1. orthorhombic magnesium orthovanadate (Mg3V2O8) in #64, +1.2% [001] uniaxial strain: PBEsol softest optical mode frequency at q = 0 (negative if unstable) 135.1 cm-1, mean high-frequency relative permittivity 3.793, n_avg (long-wavelength limit, mean over directions) 1.948
2. trigonal CsLiGeF6 in #149, (0001) biaxial strain, ε = +3%: BEEF-vdW volume 18.5 Å3/atom
3. tetragonal SrAuPb2Ge in #107: PBEsol density of states within about 0.2 eV of the Fermi energy 0.401 states/eV per atom
4. tetragonal LaCoGeN in #129, Vac_Co⁰, simulation box of 32 atoms: r2SCAN mean radial shift ⟨Δr⟩ of the defect's first neighbours (negative if inward) -0.079 angstrom, maximum host-atom displacement 0.094 angstrom
5. trigonal CaMg2Sb2 in #164: r2SCAN+rVV10 dω/dP of the highest-frequency phonon 5.2 cm-1/GPa, mode Grüneisen parameter of the highest-frequency phonon 0.91, minimum mode Grüneisen parameter for frequencies at or above 50 cm-1 0.91, B0 44 GPa
6. anosovite-type tritantalum pentanitride: r2SCAN shear modulus 109 GPa, modulus of elasticity in tension 286 GPa, ν 0.32, D_calc 9.95 g/cc, bulk modulus 259 GPa, universal anisotropy index (5G_V/GR + KV/KR − 6) 0.48 [experiment: density = 9.85 g/cm³]
7. triclinic C17H15ClO3S in #2: r2SCAN+rVV10 magnitude of CQ(Cl) 68.3 MHz, highest nuclear quadrupole resonance frequency of chlorine 34.2 MHz
8. orthorhombic EuPtIn4 in #63: r2SCAN In 5s PDOS per atom integrated over occupied states 1.1, occupied In 5s band centre relative to EF -5.62 eV, In 5p PDOS per atom integrated over occupied states 1.9, occupied In 5p band centre relative to EF -3.16 eV
9. non-crystalline aluminum silicon oxide (Al0.62Si0.38O1.69): r2SCAN+rVV10 (remark: a learned potential made the glass) harmonic vibrational heat capacity per unit mass at 500 K 0.997 kJ/(kg K), harmonic vibrational heat capacity per unit mass at 600 K 1.06 kJ/(kg K)
10. Ba4Hf3O10 in I4/mmm: r2SCAN K/G 1.75, longitudinal sound velocity vL 5.66 km s⁻¹, shear-wave speed cs 3.23 km s⁻¹, mean sound speed 3.59 km s⁻¹, ΘD 428 K, lower limit of lattice thermal conductivity 1.1 W m⁻¹ K⁻¹
11. zinc metagermanate ilmenite (10-11), 4.1 Å thick: LDA surface electron affinity χ 4.15 eV
12. K2MgHf2Te6 in C2/m: r2SCAN+rVV10 magnitude of CQ(Mg) 1.44 MHz, highest nuclear quadrupole resonance frequency of magnesium 0.433 MHz, Vzz(Hf) -4.21 ×10²¹ V/m², η of the EFG at Hf 0.26, magnitude of CQ(Hf) 343 MHz, highest nuclear quadrupole resonance frequency of hafnium 72.9 MHz
13. orthorhombic CaYAu2Ga4 in #38: r2SCAN volume 19.2 Å3/atom
14. La2CuGa3 in Fmmm: r2SCAN reflectance at 450 nm 45 %, reflectance at 550 nm 44 %, reflectance at 633 nm 43 %, reflectance at 650 nm 43 %
15. tetragonal Ga4Sb3As in #121, n-type carriers: HSE06 + SOC thermoelectric power at 900 K and a carrier density of 1e+18 cm⁻³ -460 μV/K, thermoelectric power at 900 K and a carrier density of 1e+19 cm⁻³ -305 μV/K, thermoelectric power at 900 K and a carrier density of 1e+20 cm⁻³ -153 μV/K
16. HfFe4Al in F-43m, spins parallel: r2SCAN magnetization M 1.26 μ_B/atom
17. Co2Ag in I4/mmm: WC formation energy from the elements 0.27 eV atom⁻¹
18. FeSb2 in I4/mcm, on the lattice of FeBi2: PBEsol (remark: without LO-TO splitting) highest optical phonon frequency at Γ 108 cm-1 [experiment: unstrained FeSb2 (orthorhombic Pnnm): highest zone-centre phonon = 276.9 cm⁻¹ (single crystal, 5 K, infrared reflectance)]
19. cubic BaIn2O4 in #227, external pressure of 4.5 GPa: r2SCAN volume 15.5 Å3/atom [experiment: BaIn2O4 (P21/c) at ambient pressure: volume = 14.68 Å³/atom (diffraction)]
20. tetragonal MgSc2Pd3 in #123, +2.4% [110] uniaxial strain: PBEsol softest optical mode frequency at q = 0 (negative if unstable) 79.29 cm-1
21. rhombohedral NaCrSe2 in #166: HSE06 calculated minimum direct band gap 2.07 eV
22. triclinic Zn2In2GaGe in #1, (001) biaxial strain, ε = -0.8%: r2SCAN longest Ga–X distance (X = first-shell neighbor) 2.736 angstrom, (001) out-of-plane strain 0.550 %
23. hexagonal Ti3Pt2In3 in #189: r2SCAN Vzz(Ti) 5.12 ×10²¹ V/m², η of the EFG at Ti 0.25, magnitude of CQ(Ti) 30.6 MHz, highest nuclear quadrupole resonance frequency of titanium 6.51 MHz, Vzz(In) -9.10 ×10²¹ V/m², η of the EFG at In 0.07
24. Sr6Bi2ON in Fm-3m: r2SCAN+rVV10 (remark: metallic, and in good metals electrons carry most of the heat) K/G 1.43, longitudinal sound velocity vL 3.92 km s⁻¹, shear-wave speed cs 2.35 km s⁻¹, mean sound speed 2.60 km s⁻¹, ΘD 257 K, lower limit of lattice thermal conductivity 0.53 W m⁻¹ K⁻¹
25. InSb4Te7 in P-3m1: r2SCAN+rVV10 volume 32.2 Å3/atom
26. monoclinic Na2PbVCl8 in #10: r2SCAN+U+rVV10 size of the spin moment per vanadium atom with spin-orbit interaction included 1.57 μ_B
27. NaBaBi in P-62m: r2SCAN+rVV10 incompressibility 27 GPa
28. triclinic YSc22MoSe24S24 in #1: r2SCAN volume 21.6 Å3/atom
29. cubic RhAl2 in #225: rSCAN volume 16.6 Å3/atom
30. Sc3ZrC2Te2 in P3m1: r2SCAN imaginary dielectric function ε2 (interband only) at 0.5 eV 24, imaginary dielectric function ε2 (interband only) at 0.75 eV 5.3, imaginary dielectric function ε2 (interband only) at 1 eV 5.0, imaginary dielectric function ε2 (interband only) at 1.25 eV 10, imaginary dielectric function ε2 (interband only) at 1.5 eV 7.7, imaginary dielectric function ε2 (interband only) at 2 eV 12
31. tetragonal NiTaO4 in #109: r2SCAN+U (remark: without LO-TO splitting) highest optical phonon frequency at Γ 849 cm-1
32. orthorhombic BaHgSe2 in #26: r2SCAN+rVV10 n-type DOS effective mass 0.41 m0, effective density of states at the conduction band edge at 300 K 6.6e+18 cm⁻³, splitting between the lowest and second-lowest conduction bands 0.40 eV, effective hole mass 1.3 m0, m*_DOS,h 1.8 m0, valence-band effective DOS at 300 K 5.9e+19 cm⁻³